Computed values

Eu2VO4 (I4/mmm) by r2SCAN+rVV10 => net magnetic moment μ 2.14 μB/atom
hexagonal FeGe by DFT-PBE => net magnetic moment μ 0.00 μB/atom; vs lab value: FeGe (P213): net moment = 0.5 μB/atom (on a bulk sample)
MgH2F4 (Pmn21) by r2SCAN+rVV10 => net magnetic moment μ 0.00 μB/atom
AgMoO2F4 (C2/m) by r2SCAN+U => net magnetic moment μ 0.12 μB/atom
TiBeAs (I4/mmm) by DFT-r2SCAN => net magnetic moment μ 0.00 μB/atom
WNiB2 (P21/m) by DFT-r2SCAN => net magnetic moment μ 0.00 μB/atom
RaPdH2 (P3121) by DFT-r2SCAN => net magnetic moment μ 0.00 μB/atom
MgIn2 (Cmmm) by DFT-r2SCAN => net magnetic moment μ 0.00 μB/atom
Eu2AlTaO6 (I4/m) by DFT-PBE => net magnetic moment μ 1.40 μB/atom
Ni2TiAl (Fm-3m) by DFT-PBEsol => net magnetic moment μ 0.00 μB/atom
Na3Li2Bi4 (I4/mmm) by DFT-PBE => net magnetic moment μ 0.00 μB/atom
SnTe (Pnma) by r2SCAN+rVV10 => net magnetic moment μ 0.00 μB/atom
VAsBr, ultrathin sheet, parallel-stacked bilayer with As in the hollow position by PBE+D3(BJ) => net magnetic moment μ 0.24 μB/atom
Pb7As6O21Cl2 (P63/m) by r2SCAN+rVV10 => net magnetic moment μ 0.00 μB/atom
KLaTcO4 (P4/nmm) by r2SCAN+rVV10 => net magnetic moment μ 0.00 μB/atom
L12 ZrIr3 (Pm-3m) by DFT-PBE => net magnetic moment μ 0.00 μB/atom
L12 MnZn3 by DFT-r2SCAN => net magnetic moment μ 0.00 μB/atom
2H-WSe2 (P63/mmc) by rev-vdW-DF2 => net magnetic moment μ 0.00 μB/atom
MgNb2W2O12 (R3) by DFT-r2SCAN => net magnetic moment μ 0.00 μB/atom
ordered Rb0.5K0.5SnBi (P3m1) by DFT-HSE06 => net magnetic moment μ 0.00 μB/atom
Cs3SrTlSn3 (Cmc21) by DFT-r2SCAN => net magnetic moment μ 0.00 μB/atom
Hg3F2 (Pa-3) by r2SCAN+D4 => net magnetic moment μ 0.00 μB/atom
Lu4Nb3O12(AsO4) (C2) by DFT-r2SCAN => net magnetic moment μ 0.00 μB/atom
NaHgSBr (Pmma) by DFT-PBE => net magnetic moment μ 0.00 μB/atom